Simulation summary

DFT-HSE06 run on NaBiO2 (C2/c) finished: computed E_gap = 1.88 eV
DFT-HSE06 run on Pb2GeMgTe4 (Cmmm) finished: computed E_gap = 0.24 eV
r2SCANh run on potassium hydrosulfide (Cmcm) finished: computed E_gap = 4.32 eV
DFT (LDA) run on Ga2S5 (C2/m) finished: computed E_gap = 1.24 eV
M05-2X run on orthorhombic AgCNS (Pnnm), -3% biaxial strain in the (001) plane, other dimensions held finished: computed E_gap = 6.09 eV; vs lab value: AgCNS (C2/c): band gap = 3.4 eV (powder, nanostructure, diffuse reflectance)
DFT-r2SCAN run on yttrium niobate (P2/c), at 5 GPa finished: computed E_gap = 3.91 eV; vs lab value: YNbO4 (C2/c) at ambient pressure: band gap = 4.1 eV (powder, absorption edge and luminescence excitation)
r2SCAN+rVV10 run on RbTlZrS3 (P2_1/m) finished: computed E_gap = 1.47 eV
DFT (LDA) run on SnIn2GeP4 (Fmm2), +1.5% biaxial strain in the (001) plane finished: computed E_gap = 0.00 eV
DFT-HSE06 run on MgV2O4 (I4_1/a) finished: computed E_gap = 2.80 eV
DFT-HSE06 run on K3Tl3NiBr8 (R-3m) finished: computed E_gap = 3.12 eV
DFT-HSE06 run on LaPa3N6 (P2_1/m) finished: computed E_gap = 1.74 eV
DFT-r2SCAN run on SrLu2HfO6 (R-3) finished: computed E_gap = 4.52 eV
DFT-r2SCAN run on CsSrBiBr6 (P312) finished: computed E_gap = 4.03 eV
DFT-HSE06 run on Y2ScGaN4 (Cmmm) finished: computed E_gap = 1.68 eV
HSE12 run on Hf2RuGe2 (P4/mbm) finished: computed E_gap = 0.00 eV
DFT-HSE06 run on NiAl5(11-20) surface (P-3m1), 8.4 Å film finished: computed E_gap = 0.00 eV
DFT-HSE06 run on Ag3NpI2Br6 (C2/m) finished: computed E_gap = 0.00 eV
DFT (LDA) run on Hf6CdAg5 (Cmm2) finished: computed E_gap = 0.00 eV
DFT-PBEsol run on Hg2As3Br(110) surface (C2/c), 12.1 Å film finished: computed E_gap = 0.97 eV
DD-PBE0 run on tetracyanoethylene (P-43m) finished: computed E_gap = 5.67 eV
DFT-HSE06 run on zinc-blende BeSe (F-43m), +1.2% biaxial strain in the (111) plane finished: computed E_gap = 3.47 eV; vs lab value: unstrained BeSe (adamantine, F-43m): band gap = 4.3 eV (300 K)
DFT-HSE06 run on CuAl0.25In0.75Se2 (I-42d), random alloy finished: computed E_gap = 1.06 eV; vs lab value: CuAl0.25In0.75Se2 (alloy, I-42d): band gap = 1.25 eV (film, long-wavelength edge of solar-cell quantum efficiency)
DFT-HSE06 run on cobalt dioxide (C2/m) finished: computed E_gap = 2.11 eV
r2SCAN+rVV10 run on KYbBr3 (Cm) finished: computed E_gap = 0.39 eV